Calculated properties

At the r²SCAN level, Ho<sub>5</sub>CeN<sub>6</sub> [C2/m] shows an energy above hull of 11 meV/atom, a states at Fermi level of 0.26 per eV per atom, an unenhanced Sommerfeld coefficient of 7.4 mJ/(mol K²) and a density of 10 g/cm³.
At the r²SCAN level, Hf3SiO8 [P-43m] shows a vibrational entropy (50 K) of 12 J/(mol K), a vibrational entropy (100 K) of 47 J/(mol K), a vibrational entropy (200 K) of 127 J/(mol K), a vibrational entropy (298 K) of 202 J/(mol K), a vibrational entropy (600 K) of 372 J/(mol K) and a vibrational entropy (1000 K) of 516 J/(mol K).
At the r²SCAN level, Zn<sub>4</sub>CuPd<sub>15</sub> [P4/mmm] shows an energy above hull of 37 meV/atom, a cohesive energy of 3.83 eV/atom, a states at Fermi level of 1.02 per eV per atom, an unenhanced Sommerfeld coefficient of 48.0 mJ/(mol K²) and a density of 11.05 g/cm³.
According to r²SCAN, harmonic, at constant volume, Zn<sub>3</sub>La<sub>2</sub>Ge<sub>6</sub> [Cmcm] has a harmonic heat capacity at 298 K by r2SCAN of 263 J/(mol K).
At the r²SCAN level, Ag<sub>3</sub>Se<sub>2</sub> [P-42<sub>1</sub>m] shows an energy above hull of 50 meV/atom, a cohesive energy of 2.81 eV/atom, a states at Fermi level of 0.92 per eV per atom, an unenhanced Sommerfeld coefficient of 10.85 mJ/(mol K²) and a density of 6.94 g/cm³.
According to r²SCAN, Ti4InC3 [P63/mmc] has an energy above hull of 1 meV/atom, a cohesive energy of 6.41 eV/atom, a states at Fermi level of 0.26 per eV per atom, an unenhanced Sommerfeld coefficient of 4.96 mJ/(mol K²) and a density of 5.65 g/cm³.
According to r²SCAN, laurite (RuS<sub>2</sub>) (pressure: 3 GPa) has a lowest optical phonon at the zone centre (negative if imaginary) of 179.9 cm⁻¹, a mean linear thermal expansion coefficient at 300 K of 5.924 10⁻⁶/K, a mean Grüneisen parameter at 300 K of 1.511, a heat capacity at constant pressure at 300 K of 61.98 J/(mol K) and an entropy at 298.15 K of 55.29 J/(mol K). Experimentally, RuS2 (Pa-3) at ambient pressure has a heat capacity of 60.81 J/(mol K) (powder, 298.15 K, adiabatic calorimetry) and a standard entropy of 56.04 J/(mol K) (powder, 298.15 K, adiabatic calorimetry).
According to PBEsol+DMFT, Ni<sub>2</sub>Pt [C2/m] has an electronic heat capacity coefficient γ of 29.520 mJ/(mol K²).
According to r²SCAN+rVV10, amorphous Ta<sub>0.35</sub>Ti<sub>0.07</sub>Te<sub>0.58</sub>O<sub>2.175</sub> (remark: a learned potential made the glass) has a vibrational entropy at 300 K of 2.67 k_B per atom and a zero-point energy of 66.4 meV/atom.
At the r²SCAN level, CoZr<sub>2</sub>Ge [Pmn2<sub>1</sub>] shows an energy above hull of 76 meV/atom, a cohesive energy of 5.57 eV/atom, a states at Fermi level of 0.86 per eV per atom, an unenhanced Sommerfeld coefficient of 8.12 mJ/(mol K²) and a density of 7.29 g/cm³.
At the r²SCAN level, GdPt2Ge2 [P4/nmm] shows an energy above hull of 15 meV/atom, a cohesive energy of 5.56 eV/atom, a states at Fermi level of 0.48 per eV per atom, an unenhanced Sommerfeld coefficient of 5.65 mJ/(mol K²), a density of 12.37 g/cm³ and a formation energy with spin-orbit coupling of -0.918 eV/atom.
At the r²SCAN level, Hf<sub>5</sub>Ge<sub>3</sub> [P6<sub>3</sub>/mcm] shows an isochoric heat capacity (50 K) of 66.4 J/(mol K), an isochoric heat capacity (100 K) of 137.6 J/(mol K), an isochoric heat capacity (200 K) of 180.0 J/(mol K), an isochoric heat capacity (298 K) of 190.4 J/(mol K), an isochoric heat capacity (600 K) of 196.8 J/(mol K) and an isochoric heat capacity (1000 K) of 198.4 J/(mol K).
At the r²SCAN level, TiLaSbO<sub>6</sub> [P312] shows a vibrational entropy (50 K) of 14.4 J/(mol K), a vibrational entropy (100 K) of 47.7 J/(mol K), a vibrational entropy (200 K) of 117.0 J/(mol K), a vibrational entropy (298 K) of 177.3 J/(mol K), a vibrational entropy (600 K) of 311.4 J/(mol K) and a vibrational entropy (1000 K) of 420.3 J/(mol K).
According to PBEsol+DMFT, Ti<sub>3</sub>Si [Pm-3n] has an electronic heat capacity coefficient γ of 16.796 mJ/(mol K²).
At the PBEsol+DMFT level, Ni<sub>3</sub>Pt [R-3m] shows an electronic heat capacity coefficient γ of 69.64 mJ/(mol K²).
According to r²SCAN+rVV10, amorphous Sb36Ge19Te28S17 (remark: a learned potential made the glass) has a vibrational entropy at 300 K of 5.29 k_B per atom and a zero-point energy of 23.5 meV/atom.
According to r²SCAN, RhZr<sub>3</sub> [Cmcm] has an energy above hull of 0.0 meV/atom, a cohesive energy of 6.07 eV/atom, a states at Fermi level of 0.98 per eV per atom, an unenhanced Sommerfeld coefficient of 9.20 mJ/(mol K²) and a density of 7.49 g/cm³. Measurements on RhZr3 (amorphous) find a density of 7.53 g/cm³ (melt-spun metallic glass, nominal composition). Measurements on RhZr3 (amorphous) find a Sommerfeld coefficient of 6.1 ×10⁻⁴ k_B/K per atom (low-temperature heat capacity).
According to PBEsol+DMFT, Co<sub>7</sub>W [Fm-3m] (+1% equibiaxial strain in (001)) has an electronic heat capacity coefficient γ of 72.080 mJ/(mol K²).
According to PBEsol+DMFT, W<sub>3</sub>V [Fm-3m] has an electronic heat capacity coefficient γ of 4.196 mJ/(mol K²).
At the r²SCAN+rVV10 level, UNa<sub>8</sub>O<sub>6</sub> [R-3] shows a vibrational entropy (50 K) of 24 J/(mol K), a vibrational entropy (100 K) of 94 J/(mol K), a vibrational entropy (200 K) of 249 J/(mol K), a vibrational entropy (298 K) of 370 J/(mol K), a vibrational entropy (600 K) of 612 J/(mol K) and a vibrational entropy (1000 K) of 798 J/(mol K).
At the r²SCAN level, Ga<sub>8</sub>Rh<sub>3</sub>Dy<sub>3</sub> [Immm] shows an energy above hull of 37 meV/atom, a states at Fermi level of 0.51 per eV per atom, an unenhanced Sommerfeld coefficient of 16.9 mJ/(mol K²) and a density of 9.07 g/cm³.
At the PBEsol+DMFT level, AlRu<sub>4</sub> [I4/m] shows an electronic heat capacity coefficient γ of 16.150 mJ/(mol K²).
According to r²SCAN, AuRu<sub>4</sub>Sc<sub>5</sub> [P4/mmm] has an energy above hull of 5 meV/atom, a cohesive energy of 5.55 eV/atom, a states at Fermi level of 0.47 per eV per atom, an unenhanced Sommerfeld coefficient of 11.2 mJ/(mol K²), a density of 8.14 g/cm³ and a formation energy with spin-orbit coupling of -0.681 eV/atom.
At the r²SCAN level, Au<sub>2</sub>PdMg [I-4m2] shows an energy above hull of 33 meV/atom, a cohesive energy of 3.67 eV/atom, a states at Fermi level of 0.23 per eV per atom, an unenhanced Sommerfeld coefficient of 2.20 mJ/(mol K²), a density of 13.19 g/cm³ and a formation energy with spin-orbit coupling of -0.510 eV/atom.
At the PBEsol+DMFT level, Zn<sub>2</sub>CuRu [Pm-3m] shows an electronic heat capacity coefficient γ of 10.112 mJ/(mol K²).
According to r²SCAN, Mo2Cr4Al3C3 [C2/c] has an energy above hull of 29 meV/atom, a cohesive energy of 5.04 eV/atom, a states at Fermi level of 0.44 per eV per atom, an unenhanced Sommerfeld coefficient of 12.5 mJ/(mol K²) and a density of 6.05 g/cm³.
At the r²SCAN level, InCo<sub>2</sub>Gd [Pmma] shows an energy above hull of 38 meV/atom, a cohesive energy of 4.24 eV/atom, a states at Fermi level of 0.60 per eV per atom, an unenhanced Sommerfeld coefficient of 5.64 mJ/(mol K²) and a density of 8.79 g/cm³.
At the r²SCAN level, SrAu [Pnma] shows an energy above hull of 0.0 meV/atom, a cohesive energy of 3.43 eV/atom, a states at Fermi level of 0.48 per eV per atom, an unenhanced Sommerfeld coefficient of 2.28 mJ/(mol K²), a density of 8.05 g/cm³ and a formation energy with spin-orbit coupling of -0.819 eV/atom.
At the r²SCAN level, In<sub>2</sub>CuAgS<sub>4</sub> [I-4] shows an isochoric heat capacity (50 K) of 68.8 J/(mol K), an isochoric heat capacity (100 K) of 119.2 J/(mol K), an isochoric heat capacity (200 K) of 168.0 J/(mol K), an isochoric heat capacity (298 K) of 184.0 J/(mol K), an isochoric heat capacity (600 K) of 195.2 J/(mol K) and an isochoric heat capacity (1000 K) of 198.4 J/(mol K).
According to r²SCAN+rVV10, ThSrP<sub>2</sub>S<sub>8</sub> [P4<sub>2</sub>/mbc] has a vibrational entropy (50 K) of 42 J/(mol K), a vibrational entropy (100 K) of 118 J/(mol K), a vibrational entropy (200 K) of 248 J/(mol K), a vibrational entropy (298 K) of 344 J/(mol K), a vibrational entropy (600 K) of 538 J/(mol K) and a vibrational entropy (1000 K) of 686 J/(mol K).
At the r²SCAN level, Hf<sub>3</sub>BN<sub>2</sub> [Immm] shows an isochoric heat capacity (50 K) of 22.8 J/(mol K), an isochoric heat capacity (100 K) of 55.8 J/(mol K), an isochoric heat capacity (200 K) of 94.2 J/(mol K), an isochoric heat capacity (298 K) of 116.4 J/(mol K), an isochoric heat capacity (600 K) of 139.2 J/(mol K) and an isochoric heat capacity (1000 K) of 145.8 J/(mol K).
At the r²SCAN level, ZnCu<sub>2</sub>Se<sub>3</sub> [Cc] shows an energy above hull of 44 meV/atom, a cohesive energy of 3.18 eV/atom, a states at Fermi level of 0.66 per eV per atom, an unenhanced Sommerfeld coefficient of 9.36 mJ/(mol K²) and a density of 5.66 g/cm³.